Within r2SCAN+rVV10, Fm-3m TaN(100) on Pm-3m SrTiO3(100) (remark: this method failed a lab check: work of separation) is found to have a separation work of 1.95 J/m^2.
Cu2Ge2AsP3 in C2 (300 K) was studied in DFT-r2SCAN, where its frequency at 50% cumulative lattice thermal conductivity equals 48 cm⁻¹ and its frequency at 90% cumulative lattice thermal conductivity equals 105 cm⁻¹.
MoFeTe2 in P3m1 was studied in r2SCAN+rVV10, where its nearest-neighbour Fe–Mo distance equals 2.41 Å and its nearest-neighbour Fe–Te distance equals 2.50 Å.
Within r2SCAN+rVV10, Mg4TeSe3 in R3m is found to have a stiffness matrix element C11 of 73.5 GPa, a stiffness matrix element C12 of 35.6 GPa, a stiffness matrix element C13 of 31.0 GPa, a stiffness matrix element C33 of 79.3 GPa, a stiffness matrix element C44 of 13.4 GPa and a stiffness matrix element C14 of 6.7 GPa.
Within DFT-r2SCAN, RbSeF5 in Pnma is found to have a formation energy relative to the convex hull of 0.0 meV atom⁻¹, an atomisation energy per atom of 3.35 eV atom⁻¹ and a calculated density of 3.65 g/cc.
Within DFT-r2SCAN, IrRhNi in Imm2 is found to have a N(EF) with SOC of 1.28 per eV per atom and a cohesive energy per atom with spin-orbit coupling (SOC) of 5.40 eV atom⁻¹.
Within r2SCAN with HSE06 band edges, a Pr-for-Ca substitution (Pr_{Ca}) in AlCa3N3 in P2_1/c (site 4e, (x, y, z) = (0.08, 0.14, 0.15), μ limit with the lowest defect E_form) (remark: further charges may be stable) is found to have a formation energy ΔEf with the Fermi level at the center of the bandgap of 0.40 eV.
CrCuSrTe3 in Cmcm was studied in r2SCAN+rVV10, where its mean atoms-in-molecules (AIM) basin volume for Sr equals 19.8 Å^3, its mean atoms-in-molecules (AIM) basin volume for Cu equals 14.8 Å^3, its mean atoms-in-molecules (AIM) basin volume for Cr equals 12.9 Å^3 and its mean atoms-in-molecules (AIM) basin volume for Te equals 35.8 Å^3.
Rb3ZnH5 in I4/mcm was studied in DFT-HSE06, where its calculated E_gap equals 4.3 eV.
Within DFT-r2SCAN, beta-copper(II) pyrovanadate is found to have a formation energy relative to the convex hull of 0.0 meV atom⁻¹, an atomisation energy per atom of 5.25 eV atom⁻¹ and a calculated density of 3.87 g/cc. Experiment gives it a density of 3.86 g/cm³ (β (ziesite), measured specific gravity, synthetic).
C14H20N2O4 in C2/c was studied in r2SCAN+rVV10, where its hole effective mass at 8 degrees from the crystallographic c direction equals 8.8 m_e, its hole effective mass along the b axis equals 18 m_e and its hole effective mass mh* at 8° from the (100) normal equals 27 m_e.
Within CHGNet 0.3.0 (machine-learned potential), Al4CO4 in Cmc21 is found to have an average volume per atom of 13 Å³/atom. In experiments on it, the volume is 12.46 Å³/atom (diffraction).
Within DFT-r2SCAN, CuPd8P2 in C2/m is found to have a ratio of absorption cross-section to particle volume for a small sphere suspended in water at wavelengths of 400 to 700 nm of 19 μm²/μm³ and a ratio of absorption cross-section to particle volume for a small sphere suspended in water at wavelengths of 700 to 1350 nm of 5.3 μm²/μm³.
NaAgMgSnS4 in I-4 was studied in MACE-MPA-0 (machine-learned potential), where its lowest zone-centre optic mode frequency (negative when imaginary) equals 55.31 cm⁻¹.
Within HSE06, on the structure from r2SCAN, of the electrons alone, at long wavelengths, orthorhombic gadolinium aluminate is found to have a linear birefringence of 0.029 and a n of 1.982.
Mo2GaC MAX phase in P63/mmc (-1% biaxial strain in the (0001) plane) was studied in DFT-r2SCAN, where its lowest zone-centre optic mode frequency (negative when imaginary) equals 79.53 cm⁻¹.
Within r2SCAN with HSE06's shift, glassy In2O3-ZnO-SnO2-HfO2 (29.5 mol% ZnO, 24.2 mol% SnO2 and 12.1 mol% HfO2, balance In2O3) (remark: a learned potential made the glass) is found to have a refractive index at a wavelength of 633 nm of 2.085.
Within vdW-DF-cx, CdEuGeS4 in Ama2 is found to have a lattice constant a of 10.046 Å, a b-axis lattice constant of 9.920 Å and a cell length c of 6.432 Å.
Tl4CdV5O15Cl in P4 was studied in DFT-r2SCAN, where its centre of the most intense infrared absorption band equals 693 cm⁻¹, its absolute infrared intensity of the most intense band equals 8922 km/mol, its total IR intensity equals 26646 km/mol and its highest polar LO phonon frequency equals 1055 cm⁻¹.
Holes in SrBa2B6O12 in R-3c was studied in r2SCAN with spin–orbit coupling, where its Seebeck coefficient S at T = 600 K and doping concentration 1e+18 cm⁻³ equals 755 μV K⁻¹, its Seebeck coefficient S at T = 600 K and doping concentration 1e+19 cm⁻³ equals 557 μV K⁻¹, its Seebeck coefficient S at T = 600 K and doping concentration 1e+20 cm⁻³ equals 358 μV K⁻¹ and its Seebeck coefficient S at T = 600 K and doping concentration 1e+21 cm⁻³ equals 154 μV K⁻¹.
Within r2SCAN with HSE06 band edges, Ba vacancy in Ba2CaUO6 in C2/m (in the growth that favours it most) is found to have a formation energy ΔEf with the Fermi level at the center of the bandgap of 1.38 eV.
Within r2SCAN+SOC, a neutral Al-site vacancy (V_{Al}) (next to 6 Al and 6 Nb) in AlNbTiN in P-6m2 (periodic cell with 32 atoms) is found to have a mean density of states in a window of roughly ±0.4 eV centred on EF of 0.468 states/eV per atom.
Zn2Hg3Te5 in I-4m2 was studied in PBE0, where its calculated minimum direct band gap equals 1.222 eV.
PaAg2F8 in Fmm2 was studied in DFT-r2SCAN, where its net spin moment equals 0.1 μ_B/atom.
Within r2SCAN+U+rVV10, cuprite copper(I) oxide is found to have a G of 4 GPa and a Young's modulus E of 11 GPa. Measurements on Cu2O (Pn-3m) find a shear modulus of 10.35 GPa (cuprite) and a Young's modulus of 30.12 GPa.
A Cl-for-O substitution (Cl_{O}) in orthorhombic lanthanum rhodate (crystallographic site 8d, x/a = 0.2, y/b = 0.55, z/c = 0.7) was studied in r2SCAN with HSE06 band edges, where its number of unpaired electrons (q = +1) equals 0.00 and its number of unpaired electrons (q = 0) equals 1.
Within rVV10, the (111) surface of RhNi3 in Pm-3m (4.1 Å film) is found to have a calculated E_gap of 0.0 eV.
Within r2SCAN+rVV10, AuGe3Te4 in Amm2 is found to have a real part of the dielectric constant at a wavelength of 633 nm of -18 and an imaginary part of the dielectric constant at a wavelength of 633 nm of 36.
Pt5Ge in P-1 was studied in DFT-r2SCAN, where its mean atoms-in-molecules (AIM) basin volume for Pt equals 16.2 Å^3 and its mean atoms-in-molecules (AIM) basin volume for Ge equals 11.2 Å^3.
Zr3CeC2N2 in P2_1/m was studied in DFT-r2SCAN, where its area-averaged γ of the equilibrium crystal shape (ECS) equals 1.19 J/m^2, its Wulff area fraction of the main facet family equals 55 %, its equilibrium morphology flatness equals 1.6, its elongation of the equilibrium crystal shape equals 1.01, its ECS sphericity equals 0.78 and its energy of formation of a 5 nm nanocrystal equals -1.260 eV atom⁻¹.
Zn2K4OS3 in Cm was studied in derived from HSE06, and from the study of self-trapping (r2SCAN, with the carrier's self-interaction removed), with any spin-orbit correction, where its calculated band gap (including any spin-orbit correction) minus the self-trapped hole level depth equals 2.04 eV.
IrRuZrHf in F-43m was studied in DFT-r2SCAN, where its bulk modulus equals 197 GPa.